Computed values

Calculations on Hf3TiC2Sb2 (P3m1) with DFT-r2SCAN yield a ρλ along the worst axis of 22.0 ×10⁻¹⁶ Ω m².

With DFT-r2SCAN, we obtain for the (111) Au1 La1 O3 surface (Pbcm) a γ_surf of 0.9 J m-2.

Calculations on Ag6 Mg2 Zn1 (P4₂/mnm) with DFT-r2SCAN yield an Ag 4d PDOS per atom integrated over occupied states of 9.9, an occupied Ag 4d band center relative to the Fermi level of -5.15 eV, a Zn 3d PDOS per atom integrated over occupied states of 10 and an occupied Zn 3d band center relative to the Fermi level of -7.66 eV.

With DFT-r2SCAN, we obtain for Al1 B8 Hf3 (P6/mmm) a Hf 5d PDOS per atom integrated over occupied states of 3.0, an occupied Hf 5d band center relative to the Fermi level of -3.98 eV, an Al 3p PDOS per atom integrated over occupied states of 1.4, an occupied Al 3p band center relative to the Fermi level of -8.15 eV, a B 2p PDOS per atom integrated over occupied states of 2.6 and an occupied B 2p band center relative to the Fermi level of -5.20 eV.

With r²SCAN+rVV10, we obtain for Cs3 Se1 Te1 (P-6) a valence-band separation E_v1 − E_v2 of 0.01 eV.

Calculations on Lu1 O4 P1 (P6₂22) with DFT-HSE06 yield a calculated direct gap E_g^dir of 7.15 eV. Measurements on Lu1 O4 P1 (I41/amd) find a band gap of 8.3 eV.

Calculations on Ca1 Hf1 K2 S4 (P2/m) with optB86b-vdW yield a conduction-band effective mass of 0.56 m₀.

With DFT-HSE06, we obtain for Ba1 N1 Sn1 (P4₂/mmc) a mean density of states in a window of roughly ±0.2 eV centred on E_F of 0.511 states/eV per atom.

Calculations on Li3 O4 Pu1 (I4/mmm) with DFT-r2SCAN yield an E_hull of 0.0 meV atom⁻¹, an energy of cohesion of 5.00 eV per atom, a density of 6.63 g cm⁻³ and a DFT+SOC formation energy of -2.625 eV per atom. Experiment gives Li3 O4 Pu1 (tetragonal) a density of 6.45 g/cm³.

With r²SCAN + spin-orbit coupling, we obtain for mobile holes (h⁺) in Ag1 As2 La1 Zn1 (P3m1) (remark: The undoped crystal's own electrons and holes change the coefficient by 10 μV/K or more up to 10¹⁸ per cm³ at 600 K and up to 10¹⁹ at 900 K, and the second set's often at heavier doping and lower temperature too. Those values hang on the gap, and on giving electrons and holes the same relaxation time. r2SCAN usually makes a gap too narrow. HSE06 gives these bands a gap of 0.71 eV) a thermoelectric power (TEP) at 300 K with doping of 1e+18 per cubic centimetre of 358 uV/K, a thermoelectric power (TEP) at 300 K with doping of 1e+19 per cubic centimetre of 193 uV/K, a thermoelectric power (TEP) at 300 K with doping of 1e+20 per cubic centimetre of 84 uV/K and a thermoelectric power (TEP) at 300 K with doping of 1e+21 per cubic centimetre of 43 uV/K.

Calculations on the hexagonal ZnO (11-20)/anosovite-type Ta₃N₅ (110) interface with r²SCAN+rVV10 with HSE06 band edges yield a valence-band offset (ZnO minus Ta₃N₅) of -0.71 eV and a conduction-band offset (ZnO minus Ta₃N₅) of -0.42 eV.

With r²SCAN+rVV10, we obtain for GeCrTe3 (R-3) a net magnetic moment μ of 0.6 μB/atom. When GeCrTe3 (R-3) is measured, the net moment is 0.6 μB/atom (roughly, at 2 K, by SQUID magnetometry, on a single crystal).

With r²SCAN+rVV10, we obtain for trigonal SiTe₂ (0001) on top of orthorhombic CaZrO₃ (001) a shortest interfacial contact distance of 3.05 Å and an interface dipole Δ of 0.06 eV.

With DFT-r2SCAN, we obtain for Ra2AmReO6 (Fm-3m) a plasma energy of 1.36 eV, an rms electron group velocity at E_F of 2.19 ×10⁵ m/s and a bulk resistivity × electron mean free path of 62.5 ×10⁻¹⁶ Ω m².

Calculations on the (10-17) Se2 Sn1 surface (R-3m) (outermost layer Se, subsurface Sn, from the bulk band edges) with r²SCAN+rVV10 yield a surface EA of 5.6 eV. As measured, Se2 Sn1 (P-3m1) has a surface electron affinity of 5.18 eV (n-type).

With DFT-r2SCAN, we obtain for Br3 La5 O10 Te2 (C2/m) a Te 5p PDOS per atom integrated over occupied states of 1.9, a mean energy of the filled tellurium 5p states measured from the valence band edge of -4.06 eV, a Br 4p PDOS per atom integrated over occupied states of 5.5, a mean energy of the filled bromine 4p states measured from the valence band edge of -0.89 eV, an O 2p PDOS per atom integrated over occupied states of 4.8 and a mean energy of the filled oxygen 2p states measured from the valence band edge of -1.76 eV.

With r²SCAN+rVV10, we obtain for C₆H₅ClN₂O₂ (P-1) an E_hull of 431 meV atom⁻¹, an energy of cohesion of 4.80 eV per atom and a density of 1.75 g cm⁻³.

With PBE+U, we obtain for Ba2 Bi1 Fe1 S5 (Pnma) a spin moment of iron of 3.51 μB. In the lab, it shows an ordered moment of 3.78 μB (orthorhombic Pnma, for Fe, neutron powder diffraction).

With r²SCAN+rVV10, we obtain for melt-quenched amorphous Si₀.₃₆Te₀.₃₁Se₀.₃₃ (remark: a learned potential made the glass) a density of 3.788 g cm⁻³, a Young modulus of 16.200 GPa, a mean coordination number of 2.737, a bond length (mean) of 2.409 Å and a formation energy per atom of -0.180 eV per atom.

Calculations on monolayer ZrSe₂ on a Ni (100) electrode with r²SCAN+rVV10 yield an unrelaxed work of separation W_sep of 1.459 J m-2, a vertical distance between the monolayer and the surface of 2.069 Å, a WF of the contact of 5.109 eV and a change in E_vac after adding the 2D layer of -0.061 eV.

With DFT-r2SCAN, we obtain for Au1 Cu2 La3 (P-3m1) an unscreened Drude ħω_p of 4.91 eV, a ħω of the lowest plasmon of 10.48 eV, a localised surface plasmon Q factor (−ε_1/ε_2) for 633 nm light of 0.13, a percentage of solar radiation absorbed by an opaque slab of 40 %, a luminous transmittance of a 10 nm thick film of 29 % and a hyperbolic bandwidth of 0.00 eV.

Calculations on Fe3 Si1 Y2 (P6₃/mmc) with r²SCAN + spin-orbit coupling yield a m_L(Y) with spins along the c direction of -0.002 μB and an orbital moment per Y atom (M ∥ a) of -0.002 μB.

With optB86b-vdW, we obtain for C3 Cr1 Ti1 W1 (P-6m2) (P-6m2 ordering, 14% unlike pairs) (remark: doubtful: it includes the strain energy of another functional's geometry) an energy relative to the ordered P3m1 structure of -0.114 meV atom⁻¹.

Calculations on Cl6 Cs1 Na1 Pu1 (P-31c) with r²SCAN+rVV10 shifted to the HSE06 gap yield a n_∞ of 1.62, an electronic contribution to the dielectric constant of 2.64, a n(589 nm) of 1.65, a long-wavelength refractive-index anisotropy of 0.029, a birefringence at a wavelength of 589 nm of 0.037 and an Abbe's number of 27.

Calculations on melt-quenched amorphous Hf₀.₉₂Nb₀.₀₈O₂.₀₄ with r²SCAN+rVV10 (remark: a learned potential made the glass) yield a harmonic specific heat at 100 K of 0.118 kJ/(kg K), a harmonic specific heat at 150 K of 0.175 kJ/(kg K), a harmonic specific heat at 200 K of 0.221 kJ/(kg K), a harmonic specific heat at 250 K of 0.255 kJ/(kg K), a harmonic specific heat at 300 K of 0.280 kJ/(kg K) and a harmonic specific heat at 400 K of 0.313 kJ/(kg K).

Calculations on Li_Zn in O5 Se2 Zn1 (Pbcn) (at the chemical potentials of the host's decomposition phases) with r²SCAN with HSE06 band edges (remark: further charges may be stable) yield a formation energy at the VBM for charge state -1 of 1.87 eV.

With DFT-r2SCAN, we obtain for Ti3Fe8Al (P3m1) an average partial charge on titanium by Bader partitioning of 1.30 e, an average partial charge on iron by Bader partitioning of -0.60 e and an average partial charge on aluminum by Bader partitioning of 0.92 e.

Calculations on Mo1 Ru1 Ta1 V1 (P4mm) with DFT-r2SCAN yield a calculated energy band gap of 0.0 eV.

Calculations on Cd1 La2 O4 (Cmce) with LDA (VWN) (remark: doubtful) yield a hole effective mass m_h* harmonically averaged over directions of 0.799 m₀.

Calculations on Mn4 Pa1 S8 Sn1 (R3m) with DFT-r2SCAN yield a density of states at the Fermi level with spin-orbit coupling of 0.16 per eV per atom.

With DFT-r2SCAN, we obtain for F8 Mg1 Y2 (C2/m) (uniaxial strain ∥ [010]: +3%, transverse dimensions constant) a lowest zone-center optical phonon frequency (negative if imaginary) of 113.9 cm⁻¹, an average electronic part of the relative permittivity of 2.239 and a mean long-wavelength refractive index of 1.496.

Calculations on cubic GaAs (110) on top of tetragonal Bi₂O₂Te (103) with r²SCAN+rVV10 yield a work of separation W_sep of 0.651 J m-2, a shortest interfacial contact distance of 1.93 Å and an interface dipole Δ of 0.440 eV.